KCa<sub>26</sub>O<sub>27</sub> [Fm-3m] / r2SCAN meta-GGA / volume per atom: 14 Å³/atom
Hf<sub>2</sub>MnCo [P4/mmm] / r2SCAN meta-GGA / bulk modulus K: 165 GPa
LiMgPb<sub>2</sub> [P4/mmm] / r2SCAN meta-GGA / interband contribution to ε<sub>2</sub> at 0.5 eV: 98 / interband contribution to ε<sub>2</sub> at 0.75 eV: 35 / interband contribution to ε<sub>2</sub> at 1 eV: 15 / interband contribution to ε<sub>2</sub> at 1.25 eV: 7.8 / interband contribution to ε<sub>2</sub> at 1.5 eV: 4.6 / interband contribution to ε<sub>2</sub> at 2 eV: 2.1
Cu2MoS4 [P-42m], holes / r²SCAN+SOC (remark: The undoped crystal's own electrons and holes change the coefficient by 10 μV/K or more up to 10¹⁸ per cm³ at 900 K, and the second set's often at heavier doping and lower temperature too. Those values hang on the gap, and on giving electrons and holes the same relaxation time. r2SCAN usually makes a gap too narrow. HSE06 gives these bands a gap of 1.82 eV) / Seebeck coefficient α for a doping density of 1e+18/cm³ at 600 K: 716 uV/K / Seebeck coefficient α for a doping density of 1e+19/cm³ at 600 K: 518 uV/K / Seebeck coefficient α for a doping density of 1e+20/cm³ at 600 K: 324 uV/K / Seebeck coefficient α for a doping density of 1e+21/cm³ at 600 K: 149 uV/K
Zn<sub>2</sub>In<sub>3</sub>AlO<sub>8</sub> [R-3m] / DFT (PBEsol) / lowest optical-branch frequency at the BZ center (negative for an imaginary mode): 77.03 cm^-1 / average high-frequency dielectric constant: 4.452 / directionally averaged lattice thermal conductivity κ<sub>L</sub> at 300 K: 12.29 W/(m K) / phonon thermal conductivity κ<sub>ph</sub> in the plane normal to c at 300 K: 11.92 W/(m K) / κ<sub>ph</sub> ∥ c at 300 K: 13.04 W/(m K) / Tr(κ<sub>L</sub>)/3 at 300 K with zero isotopic mass variance: 12.38 W/(m K)
digallium pentatelluride (Ga<sub>2</sub>Te<sub>5</sub>) [Cmc2<sub>1</sub>] / r²SCAN+D3(BJ) / computed E<sub>g</sub>: 0.9 eV [experimental value: Ga2Te5 (I4/m): smallest direct gap 1.36 eV (film, optical absorption corrected for scattering)]
Pb2YAlS5 [Cmc21] / r2SCAN meta-GGA / average QTAIM atomic volume of Pb: 24.8 Å^3 / average QTAIM atomic volume of Y: 14.3 Å^3 / average QTAIM atomic volume of Al: 5.3 Å^3 / average QTAIM atomic volume of S: 30.1 Å^3
1T-ZrTe2 [P-3m1] / r²SCAN+rVV10 / energy per unit area required to peel a layer from the bulk: 21.3 meV Å⁻²
Sc2GeTe4 [C2/m], electrons / r²SCAN+SOC (remark: The undoped crystal's own electrons and holes change the coefficient by 10 μV/K or more up to 10¹⁹ per cm³ at 600 K and up to 10²⁰ at 900 K, and the second set's often at heavier doping and lower temperature too. Those values hang on the gap, and on giving electrons and holes the same relaxation time. r2SCAN usually makes a gap too narrow. HSE06 gives these bands a gap of 0.66 eV) / maximum PF/τ at 300 K: 15 ×10¹⁰ W/(m K² s) / maximum PF/τ at 600 K: 35 ×10¹⁰ W/(m K² s) / maximum PF/τ at 900 K: 53 ×10¹⁰ W/(m K² s)
Cs<sub>2</sub>Cu(SeO<sub>4</sub>)<sub>2</sub>·4H<sub>2</sub>O [P2<sub>1</sub>/c] / r2SCAN meta-GGA / dE_g/dP: -182 meV/GPa / computed bandgap volume deformation potential α<sub>V</sub>: 3.83 eV / computed slope of the minimum direct gap vs. ln(V/V<sub>0</sub>): 3.83 eV / bulk modulus: 21.0 GPa
cadmium telluride (CdTe) [Pmmn] / r²SCAN+rVV10 / Cd 4d electron count per atom (filled states): 10 / Cd 4d-band center vs. VBM (occupied states): -8.46 eV / Te 5s electron count per atom (filled states): 1.9 / Te 5s-band center vs. VBM (occupied states): -10.73 eV / Te 5p electron count per atom (filled states): 5.0 / Te 5p-band center vs. VBM (occupied states): -1.99 eV
Ba<sub>5</sub>As<sub>2</sub>O<sub>2</sub> [Ima2] / r²SCAN+SOC / thermopower S (undoped, T = 900 K): -486 uV/K
BaMgS2 [P4/nmm] / r²SCAN+SOC / SOC-corrected r2SCAN band gap: 2.43 eV
BClBrI [P2<sub>1</sub>/m], -1% biaxial strain in the (010) plane / r²SCAN+D3(BJ) / volume per atom: 32 Å³/atom
La<sub>3</sub>PtSi<sub>3</sub> [Imm2] / r2SCAN meta-GGA / volume per atom: 25 Å³/atom
praseodymium ruthenate pyrochlore, neutral Pr monovacancy, Pr-rich / r2SCAN meta-GGA / unrelaxed formation energy E<sub>f</sub>: 10.34 eV / change in the non-4f part of the net moment: 1 μ_B
AgInTe2 [I-42d], -0.8% biaxial strain in the (100) plane / MACE-MPA-0 (machine-learned potential) (remark: without LO-TO splitting) / highest optical phonon frequency at Γ: 154 cm^-1 [experimental value: unstrained AgInTe2 (I-42d): highest zone-centre phonon 168 cm⁻¹ (far-infrared reflectivity)]
Pd<sub>8</sub>Ag [I4/mmm] / PET-OMat-S (machine-learned potential) (remark: without LO-TO splitting) / highest optical phonon frequency at Γ: 184 cm^-1
YbMgGe [Pnma] / r2SCAN meta-GGA / Yb 5d electron count per atom (filled states): 1.9 / ytterbium 5d band centre (filled states only, Fermi level at zero): -3.53 eV / Yb 4f electron count per atom (filled states): 13.8 / ytterbium 4f band centre (filled states only, Fermi level at zero): -0.23 eV / Ge 4s electron count per atom (filled states): 1.4 / germanium 4s band centre (filled states only, Fermi level at zero): -8.74 eV
La3NiGe3 [C2/m] / r2SCAN meta-GGA / La-5d N(E<sub>F</sub>) per eV per La atom: 0.62 / La-4f N(E<sub>F</sub>) per eV per La atom: 0.063 / Ni-3d N(E<sub>F</sub>) per eV per Ni atom: 0.50 / Ge-4s N(E<sub>F</sub>) per eV per Ge atom: 0.014 / Ge-4p N(E<sub>F</sub>) per eV per Ge atom: 0.23
Ba<sub>6</sub>RhAu<sub>2</sub>O [P2<sub>1</sub>/c] / r2SCAN meta-GGA / plasma energy: 1.76 eV / rms Fermi velocity ⟨v_F²⟩^(1/2): 2.47 ×10⁵ m/s / resistivity–mean free path product (ρλ): 42.1 ×10⁻¹⁶ Ω m² / smallest intraband plasma frequency: 1.64 eV / maximum plasma frequency: 1.90 eV / electrical resistivity times electron mean free path (ρ·λ) for transport along the best axis: 37.5 ×10⁻¹⁶ Ω m²
BP(110)/TbNiSb(110) / r²SCAN+rVV10 with HSE06 band edges (remark: 4f levels left out) / valence band step from the substrate to the film: -0.29 eV / conduction band step from the substrate to the film: 1.22 eV
CrMo2Se2S4 [R3m], at 600 K / r²SCAN+rVV10 / wavenumber below which vibrational modes carry 50% of the heat current: 99 cm^-1 / wavenumber below which vibrational modes carry 90% of the heat current: 167 cm^-1
Na<sub>3</sub>DyEr<sub>2</sub>S<sub>6</sub> [C2/m] / HSE06 hybrid DFT (remark: 4f levels left out) / computed E<sub>g</sub>: 3.2 eV
Hf<sub>2</sub>NiIr<sub>3</sub>Si<sub>4</sub> [P-4m2] / r2SCAN meta-GGA / real dielectric function ε<sub>1</sub>(633 nm): 1.1 / imaginary dielectric function ε<sub>2</sub>(633 nm): 18
VSbF<sub>8</sub> [P-1] / r²SCAN+rVV10 / enthalpy of formation: -2.8 eV/atom
TaNb3Pt4In3Ga [P-42m] / r²SCAN+rVV10 / enthalpy of formation: -0.6 eV/atom
MgTcF<sub>6</sub> [P-31c] / r2SCAN meta-GGA / m<sub>e</sub>* (DOS): 30 m_0 / effective density of states in the conduction band at 300 K: 4.1e+21 cm⁻³ / gap to the next-higher conduction band in the same spin channel: 0.00 eV / valence-band hole effective mass: 50 m_0 / hole DOS effective mass: 35 m_0 / effective DOS N<sub>v</sub> (T = 300 K): 5.1e+21 cm⁻³
Rb2V3O8 [P4bm] / r²SCAN+U and HSE06 (remark: signs depend on the cell's orientation) / piezoelectric coefficient e15: 0.35 C/m2 / piezoelectric coefficient e31: 0.09 C/m2 / piezoelectric coefficient e33: 0.27 C/m2
Hf2ZnN [R-3m], -2.4% biaxial strain in the (0001) plane / DFT (PBEsol) / lowest optical-branch frequency at the BZ center (negative for an imaginary mode): 114.7 cm^-1
HfSi<sub>5</sub>N<sub>8</sub> [I-4], +1% biaxial strain in the (001) plane / DFT (PBEsol) / volume per atom: 11 Å³/atom
ZnAu<sub>2</sub>I<sub>4</sub> [I-42m] / r²SCAN+rVV10 shifted to the HSE06 gap / n<sub>o</sub>(589 nm): 2.71 / c-axis refractive index at 589 nm: 2.55